Computed values

Y6ScInN8 [P2/m] by PBEsol -> cell volume per atom 13.7 Å³/atom
CsInSe2 [I4/mcm] by r2SCANh -> cell volume per atom 33.8 Å³/atom
rock salt magnesium sulfide by revPBE+D3(BJ) -> cell volume per atom 16.7 Å³/atom [measured: volume = 17.61 Å³/atom (diffraction)]
PbNbSe2 [P-6m2] by r2SCANh -> cell volume per atom 24.5 Å³/atom